First-principles data

CaZn2 in Imma
functional: r2SCAN meta-GGA
pressure coefficient dω/dp of the highest optical phonon: 6.5 cm-1/GPa
mode Grüneisen parameter γ(ω_max): 1.63
lowest Grüneisen parameter among modes from 50 cm-1 upward: 0.8
bulk modulus (K): 50 GPa

Ba4SrO5 in I4/m
functional: r2SCAN meta-GGA
pressure coefficient dω/dp of the highest optical phonon: 4.8 cm-1/GPa
mode Grüneisen parameter γ(ω_max): 1.22
lowest Grüneisen parameter among modes from 50 cm-1 upward: 0.5
bulk modulus (K): 78 GPa

τ-MnAl
functional: r2SCAN meta-GGA
pressure coefficient dω/dp of the highest optical phonon: 6.9 cm-1/GPa
mode Grüneisen parameter γ(ω_max): 2.04
lowest Grüneisen parameter among modes from 50 cm-1 upward: 1.58
bulk modulus (K): 95 GPa

Mg2FeO4 in Cmmm
functional: r²SCAN+U
pressure coefficient dω/dp of the highest optical phonon: 3.1 cm-1/GPa
mode Grüneisen parameter γ(ω_max): 0.65
lowest Grüneisen parameter among modes from 50 cm-1 upward: 0.46
bulk modulus (K): 133 GPa

MgTaN2 in I41/amd
functional: r2SCAN meta-GGA
pressure coefficient dω/dp of the highest optical phonon: 3.5 cm-1/GPa
mode Grüneisen parameter γ(ω_max): 1.52
lowest Grüneisen parameter among modes from 50 cm-1 upward: 0.98
bulk modulus (K): 259 GPa

rhombohedral perovskite LaAlO3
functional: r2SCAN meta-GGA
pressure coefficient dω/dp of the highest optical phonon: 5.8 cm-1/GPa
mode Grüneisen parameter γ(ω_max): 1.53
lowest Grüneisen parameter among modes from 50 cm-1 upward: -4.3
bulk modulus (K): 201 GPa
measured: bulk modulus = 195.8 GPa (average of Carpenter et al.'s measured elastic constants)

GeTe2 in I-42d
functional: r²SCAN+rVV10
pressure coefficient dω/dp of the highest optical phonon: -1.2 cm-1/GPa
mode Grüneisen parameter γ(ω_max): -0.07
lowest Grüneisen parameter among modes from 50 cm-1 upward: -0.4
bulk modulus (K): 13 GPa

ZrMo2O8 in C2/m
functional: r²SCAN+rVV10
pressure coefficient dω/dp of the highest optical phonon: -2.1 cm-1/GPa
mode Grüneisen parameter γ(ω_max): -0.04
bulk modulus (K): 21 GPa
measured: bulk modulus = 19.1 GPa (δ)

half-Heusler MgCuSn
functional: r2SCAN meta-GGA
pressure coefficient dω/dp of the highest optical phonon: 5.8 cm-1/GPa
mode Grüneisen parameter γ(ω_max): 1.84
lowest Grüneisen parameter among modes from 50 cm-1 upward: 1.84
bulk modulus (K): 73 GPa

CuFeS2 in I-42d
functional: r2SCAN meta-GGA
pressure coefficient dω/dp of the highest optical phonon: 6.5 cm-1/GPa
mode Grüneisen parameter γ(ω_max): 1.51
lowest Grüneisen parameter among modes from 50 cm-1 upward: -1.1
bulk modulus (K): 84 GPa
measured: bulk modulus = 69.9 GPa (chalcopyrite, tetragonal, powder, high-pressure X-ray diffraction)

Ru3IrO8 in Immm
functional: r2SCAN meta-GGA
pressure coefficient dω/dp of the highest optical phonon: 5.0 cm-1/GPa
mode Grüneisen parameter γ(ω_max): 1.82
lowest Grüneisen parameter among modes from 50 cm-1 upward: -2.55
bulk modulus (K): 259 GPa

TaSe3 in P21/m
functional: r²SCAN+rVV10
pressure coefficient dω/dp of the highest optical phonon: 2.5 cm-1/GPa
mode Grüneisen parameter γ(ω_max): 0.38
lowest Grüneisen parameter among modes from 50 cm-1 upward: 0.18
bulk modulus (K): 40 GPa

2H-SiC
functional: r2SCAN meta-GGA
pressure coefficient dω/dp of the highest optical phonon: 4.2 cm-1/GPa
mode Grüneisen parameter γ(ω_max): 1.13
lowest Grüneisen parameter among modes from 50 cm-1 upward: -0.04
bulk modulus (K): 228 GPa
measured: SiC (cubic, F-43m): bulk modulus = 210 GPa (293 K, polycrystal average from single-crystal data)

CrF5 in Pbcm
functional: r²SCAN+U+rVV10
pressure coefficient dω/dp of the highest optical phonon: 3.8 cm-1/GPa
mode Grüneisen parameter γ(ω_max): 0.07
lowest Grüneisen parameter among modes from 50 cm-1 upward: -0.03
bulk modulus (K): 17 GPa

stillwellite-type LaSiBO5 in P31
functional: r2SCAN meta-GGA
pressure coefficient dω/dp of the highest optical phonon: 4.0 cm-1/GPa
mode Grüneisen parameter γ(ω_max): 0.50
bulk modulus (K): 143 GPa

delafossite CuRhO2
functional: r2SCAN meta-GGA
pressure coefficient dω/dp of the highest optical phonon: 4.6 cm-1/GPa
mode Grüneisen parameter γ(ω_max): 1.16
lowest Grüneisen parameter among modes from 50 cm-1 upward: -0.2
bulk modulus (K): 173 GPa

Y3InO6 in R-3
functional: r2SCAN meta-GGA
pressure coefficient dω/dp of the highest optical phonon: 5.5 cm-1/GPa
mode Grüneisen parameter γ(ω_max): 1.37
lowest Grüneisen parameter among modes from 50 cm-1 upward: -0.7
bulk modulus (K): 153 GPa

Ba2Ho(BO3)2Cl in P21/m
functional: r2SCAN meta-GGA
pressure coefficient dω/dp of the highest optical phonon: 7.5 cm-1/GPa
mode Grüneisen parameter γ(ω_max): 0.40
lowest Grüneisen parameter among modes from 50 cm-1 upward: -0.09
bulk modulus (K): 72 GPa

Sc4Ir7Ge6 in Im-3m
functional: r2SCAN meta-GGA
pressure coefficient dω/dp of the highest optical phonon: 2.5 cm-1/GPa
mode Grüneisen parameter γ(ω_max): 1.80
lowest Grüneisen parameter among modes from 50 cm-1 upward: 1.5
bulk modulus (K): 193 GPa

Mg(H2PO4)2·2H2O in P21/c
functional: r²SCAN+rVV10
pressure coefficient dω/dp of the highest optical phonon: -29.4 cm-1/GPa
mode Grüneisen parameter γ(ω_max): -0.41
lowest Grüneisen parameter among modes from 50 cm-1 upward: -1.16
bulk modulus (K): 48 GPa

MgCdZn2Te4 in I-42m
functional: r²SCAN+rVV10
pressure coefficient dω/dp of the highest optical phonon: 10.3 cm-1/GPa
mode Grüneisen parameter γ(ω_max): 1.71
lowest Grüneisen parameter among modes from 50 cm-1 upward: -0.8
bulk modulus (K): 46 GPa

stannite Cu2CdGeSe4
functional: r2SCAN meta-GGA
pressure coefficient dω/dp of the highest optical phonon: 5.9 cm-1/GPa
mode Grüneisen parameter γ(ω_max): 1.43
lowest Grüneisen parameter among modes from 50 cm-1 upward: 0.1
bulk modulus (K): 64 GPa

ZrNiP2 in P4/nmm
functional: r2SCAN meta-GGA
pressure coefficient dω/dp of the highest optical phonon: 4.0 cm-1/GPa
mode Grüneisen parameter γ(ω_max): 1.79
lowest Grüneisen parameter among modes from 50 cm-1 upward: 1.14
bulk modulus (K): 161 GPa

α-V2O5 in Pmmn
functional: r²SCAN+rVV10
pressure coefficient dω/dp of the highest optical phonon: -10.0 cm-1/GPa
mode Grüneisen parameter γ(ω_max): -0.47
lowest Grüneisen parameter among modes from 50 cm-1 upward: -1.0
bulk modulus (K): 48 GPa
measured: bulk modulus = 50 GPa